K2SeS2 (Cmc21) by r2SCAN+rVV10 -> electrons per atom (filled shells, K 3p) 6.0, band centre from the valence band top (filled shells, K 3p) -13.57 eV, electrons per atom (filled shells, Se 4p) 4.1, electrons per atom (filled shells, S 3p) 4.8, band centre from the valence band top (filled shells, S 3p) -2.19 eV
orthorhombic LaNiRhY (Amm2, #38) by r2SCAN -> density of states within about 0.2 eV of the Fermi level 0.606 states/eV per atom, mean Fermi velocity 4.220 10⁵ m/s, Drude plasma energy (mean over directions) 4.018 eV, resistivity times mean free path, ρλ (mean over directions) 15.14 10⁻¹⁶ Ω m²
Co7NiSi16 (Fm-3m) by r2SCAN -> reflectance (450 nm) 37 %, reflectance (550 nm) 27 %, reflectance (633 nm) 22 %, reflectance (650 nm) 23 %
hexagonal indium formate (P63, #173), Zn substitutional on In by r2SCAN+rVV10 with HSE06 band edges (remark: further charges may be stable) -> unpaired electrons (charge 0) 1, unpaired electrons (charge -1) 0.00
Ni3O4 (Cmmm), at 600 K by r2SCAN+U -> lattice thermal conductivity (a) 7.5 W/(m K), lattice thermal conductivity (b) 8.2 W/(m K), lattice thermal conductivity (c) 16 W/(m K)
Y8NTe4Se3 (R-3m) by r2SCAN+rVV10 -> interband ε2 (0.5 eV) 50, interband ε2 (0.75 eV) 27, interband ε2 (1 eV) 18, interband ε2 (1.25 eV) 20, interband ε2 (1.5 eV) 14, interband ε2 (2 eV) 8.2
monoclinic Hf2S6Ti (C2/m, #12), Cl substitutional on S, site 4i at 0.37 0 0.98 by r2SCAN+rVV10 with HSE06 band edges (remark: further charges may be stable) -> unpaired electrons (charge +1) 0.00, unpaired electrons (charge 0) 1
cubic HfMn2Ti (Fm-3m, #225) by r2SCAN -> mean Bader charge (Hf) 0.94 e, mean Bader charge (Ti) 1.02 e, mean Bader charge (Mn) -0.98 e
film of AgAlSe2(110) [I-42d] on RbHoO2(10-11) [R-3m] by r2SCAN+rVV10 -> work of separation 1.39 J/m², shortest distance across 1.73 Å, interface dipole 3.32 eV
monoclinic HgMgSe2 (Cm, #8) by r2SCAN+rVV10 -> isochoric specific heat at 298 K 0.246 J/(g K)
triclinic F6GaRbSn (P1, #1) by PBEsol -> lowest optical phonon at the zone centre (negative if imaginary) 51.32 cm⁻¹, mean electronic relative permittivity 2.535, long-wavelength refractive index (mean over directions) 1.592
rhombohedral antimony arsenide (R-3m, #166) by r2SCAN+rVV10 -> density 6.27 g/cm³, energy above competing phases 10 meV/atom, cohesive energy 2.93 eV/atom, states at Fermi level 0.07 per eV per atom; vs measured: SbAs (hexagonal, R-3m): density = 6 g/cm³ (298 K)
rhombohedral Ag2Br6NaSc (R3, #146) by r2SCAN+rVV10 -> energy above hull 30 meV/atom, cohesive energy 3.34 eV/atom, density 4.65 g/cm³
tetragonal CrCu2S4 (P-42m, #111), at 600 K by r2SCAN+rVV10 -> median speed (heat carriers along the worst direction) 1.5 km/s, median lifetime (heat carriers along the worst direction) 13 ps
Sc2Pt3In (P-3m1) by r2SCAN -> electrons per atom (filled shells, Sc 3d) 1.8, band centre from the Fermi level (filled shells, Sc 3d) -3.04 eV, electrons per atom (filled shells, Pt 5d) 9.0, band centre from the Fermi level (filled shells, Pt 5d) -3.56 eV, electrons per atom (filled shells, In 5s) 1.2, band centre from the Fermi level (filled shells, In 5s) -6.61 eV
HgIn4P4S (R3m), Sn on In's site, site 3a at 0 0 0.4, in the growth that favours it most by r2SCAN+rVV10 with HSE06 band edges -> formation energy with Fermi level at valence band top (charge +1) -0.45 eV, formation energy with Fermi level at valence band top (charge 0) 0.71 eV
PtCuAu3 (C2/c) by r2SCAN -> electrons per atom (filled shells, Pt 5d) 9.2, band centre from the Fermi level (filled shells, Pt 5d) -2.61 eV, electrons per atom (filled shells, Cu 3d) 9.8, band centre from the Fermi level (filled shells, Cu 3d) -2.26 eV, electrons per atom (filled shells, Au 5d) 9.7, band centre from the Fermi level (filled shells, Au 5d) -4.45 eV
Ti4Mo2C3Sb3 (C2/c) by r2SCAN -> field gradient Vzz (Mo) -1.45 ×10²¹ V/m², field gradient's asymmetry (Mo) 0.65, quadrupole coupling size (Mo) 0.771 MHz, highest NQR line (Mo) 0.216 MHz
orthorhombic Ba3Bi2F (Cmcm, #63) by r2SCAN+rVV10 -> formation energy -1.90 eV/atom
tetragonal Fe4Nb5Si4 (I4/m, #87) by r2SCAN -> mean Bader charge (Nb) 0.87 e, mean Bader charge (Fe) -0.04 e, mean Bader charge (Si) -1.06 e
skutterudite cobalt triarsenide (Im-3, #204) by r2SCAN shifted to the HSE06 gap -> direct absorption at 589 nm 17 per μm, efficiency of an ideal solar cell 0.5 μm thick by direct absorption 17.5 %
triclinic C10H3Br2Cl2IN2 (P1, #1) by r2SCAN+rVV10 -> elastic constant (C44) 5.4 GPa, elastic constant (C55) 5.3 GPa, elastic constant (C66) 5.5 GPa, elastic constant (C14) -0.2 GPa, elastic constant (C15) -0.3 GPa, elastic constant (C16) 1.9 GPa
delafossite cuprous aluminate (R-3m, #166) by PET-OMat-S (machine-learned potential) -> volume 10.2 Å³/atom; vs measured: volume = 10.04 Å³/atom (diffraction)
tetragonal As2BaTi2 (I4/mmm, #139) by r2SCAN -> mean Bader basin volume (Ba) 27.6 Å³, mean Bader basin volume (Ti) 13.0 Å³, mean Bader basin volume (As) 32.3 Å³